Calculated properties

According to r²SCAN, Ta substituting for Gd in GdV2O4 [I4_1/amd] (1-in-4 replacement) (remark: not the ground state) has a density of states within about 0.4 eV of the Fermi level of 0.300 states/eV per atom, a spin polarisation near the Fermi level of 85.17 %, a net spin moment of the cell of 43 μB and a largest spin moment on one atom of 6.782 μB.

According to r2SCAN+U, Ni2CoTi3(PO4)6 [P1] has an elastic constant (C11) of 207 GPa, an elastic constant (C12) of 99.2 GPa, an elastic constant (C13) of 99.3 GPa, an elastic constant (C22) of 226 GPa, an elastic constant (C23) of 107 GPa and an elastic constant (C33) of 231 GPa.

According to r²SCAN, VMo2 [C2/m] has a net magnetic moment of 0.00 μB per atom.

At the AM05 level, Ba2GdInSe5 [Cmc2_1] shows a formation energy of -1.63 eV per atom.

According to HSE, a (11-20)-oriented surface of nickel(III) fluoride (NiF3) [R-3] (9.6 Å thick layer) has a largest spin moment on one atom of 0.947 μB.

According to GGA-PBEsol, vanadium substituting for Zn (site 3 of 8) in zinc monosulfide (ZnS) [P3m1] (1-in-24 replacement) has a net spin moment of the cell of 3 μB and a largest spin moment on one atom of 2.229 μB.

At the r²SCAN level, Th3P4-type Gd3S4 shows a net magnetic moment of 0.00 μB per atom.

At the r²SCAN level, MgCu4Ag [F-43m] shows a formation energy of -0.06 eV per atom.

At the r2SCAN+rVV10 level, Rb4VS4 [P4_2/nmc] shows an energy above hull of 0.0 meV/atom, a cohesive energy of 3.64 eV/atom and a density of 3.02 g/cm³.

At the HSE level, VNbC2 [R-3m] shows a density of states within about 0.2 eV of the Fermi level of 0.322 states/eV per atom and a mean Fermi velocity of 6.122 10⁵ m/s.

At the EAM (force field) level, Co2Pt7 [P-31m] shows a bulk modulus of 280 GPa.

When SiP (Cmc21) is measured, the band gap is 1.71 eV. At the HSE level, SiP [C2/m] shows a calculated band gap of 1.63 eV.

According to r²SCAN, discandium carbide (Sc2C) [R-3m] has a resistivity times mean free path along worst axis of 113 ×10⁻¹⁶ Ω m² and a spin polarisation of current of -25 %.

According to r2SCAN+rVV10, Ir(111) bonded to CaMoO4(001) (remark: this method failed a lab check: a work of adhesion's change between two substrates) has a work of separation of 0.740 J/m², a work of adhesion (at most twice the metal's surface energy) of 0.741 J/m² and a contact angle of 138 degrees.

According to GGA-PBEsol, In5GaTe8 [I-4] (+3% uniaxial strain along [001], other dimensions held) has a density of states within about 0.4 eV of the Fermi level of 0.305 states/eV per atom, an energy relative to the unstrained cell of 3.207 meV/atom and a uniaxial stress, positive in tension of 1.075 GPa.

At the r2SCAN+rVV10 level, cubic Au(111)/orthorhombic MgB7(001) shows a shortest distance across of 2.14 Å and an interface dipole of 0.927 eV.

According to HSE, C on N's site in amorphous Al3O3N (mean over sites) (remark: this method failed its lab check in oxides; a learned potential made the glass) has a transition level above valence band (+2/0) of 1.49 eV, a transition level below conduction band (+2/0) of 3.08 eV, a transition level above valence band (+1/-1) of 1.97 eV and a transition level below conduction band (+1/-1) of 2.60 eV.

At the r2SCAN+SOC level, Ga7P3Bi2Sb2 [R3m] (remark: doubtful: it includes the strain energy of another functional's geometry) shows a formation energy of -0.18 eV per atom.

At the r²SCAN level, Ba3Ir2Sn4 [C2/m] shows a states at the Fermi level of 0.53 per eV per atom.

At the r2SCAN + spin-orbit coupling level, holes in skutterudite iridium triarsenide (remark: The undoped crystal's own electrons and holes change the coefficient by 10 μV/K or more up to 10¹⁸ per cm³ at 600 K and up to 10¹⁸ at 900 K, and the second set's often at heavier doping and lower temperature too. Those values hang on the gap, and on giving electrons and holes the same relaxation time. r2SCAN usually makes a gap too narrow. HSE06 gives these bands a gap of 0.78 eV) shows a Seebeck coefficient at 900 K (doping 1e+18 per cm³) of 173 μV/K, a Seebeck coefficient at 900 K (doping 1e+19 per cm³) of 156 μV/K and a Seebeck coefficient at 900 K (doping 1e+20 per cm³) of 69 μV/K.

At the HSE level, a random alloy of Zn0.625Mg0.375TiO3 [R-3] shows a calculated band gap of 4.87 eV.

At the r2SCAN+rVV10 level, ordered Mg0.2Cd0.8Te [R3m] (for T = 300 K) shows a lattice thermal conductivity within one 100 nm grain (a) of 2.3 W/(m K), a lattice thermal conductivity within one 100 nm grain (b) of 2.3 W/(m K) and a lattice thermal conductivity within one 100 nm grain (c) of 1.4 W/(m K).

According to r2SCAN with HSE06 band edges, YCo3 on GaN(0001) (remark: this method failed its lab check) has an electron barrier of 1.11 eV and a hole barrier of 2.04 eV.

At the r2SCAN+rVV10 level, C7H4CuN4O3 [P-1] shows a magnetisation of 0.058 T.